First-principles data

lanthanum disilicide (LaSi2) (P6/mmm) was studied in PBEsol with the coupling to phonons, where its electronic specific heat coefficient γ equals 10.96 mJ/(mol K²). As measured, LaSi2 (ThSi2 type, I41/amd) has a Sommerfeld coefficient of 6 mJ/(mol K²) (polycrystal).
Within PBEsol with the coupling to phonons, BaSn5 (P6/mmm) is found to have an electronic specific heat coefficient γ of 11.28 mJ/(mol K²). As measured, it has a Sommerfeld coefficient of 10.8 mJ/(mol K²) (roughly, down to 0.4 K, by relaxation calorimetry, on a single crystal).
Within PBEsol with the coupling to phonons, AlB2-type scandium diboride is found to have an electronic specific heat coefficient γ of 2.97 mJ/(mol K²). Experiment gives it a Sommerfeld coefficient of 2.199 mJ/(mol K²).
BaGe3 (P63/mmc) was studied in PBEsol with the coupling to phonons, where its electronic specific heat coefficient γ equals 6.03 mJ/(mol K²). Experiment gives BaGe3 (I4/mmm) a Sommerfeld coefficient of 6.32 mJ/(mol K²) (from the heat capacity, on a polycrystal).
YB2C2 (P4/mbm) was studied in PBEsol with the coupling to phonons, where its electronic specific heat coefficient γ equals 2.98 mJ/(mol K²). Measurements on YB2C2 (P4/mbm) find a Sommerfeld coefficient of 3.15 mJ/(mol K²) (below 1.6 K, by heat capacity, on a textured polycrystal).
fcc platinum was studied in PBEsol with the coupling to phonons, where its electronic specific heat coefficient γ equals 7.16 mJ/(mol K²). In experiments on Pt (Fm-3m), the Sommerfeld coefficient is 6.7 mJ/(mol K²) (calorimetry).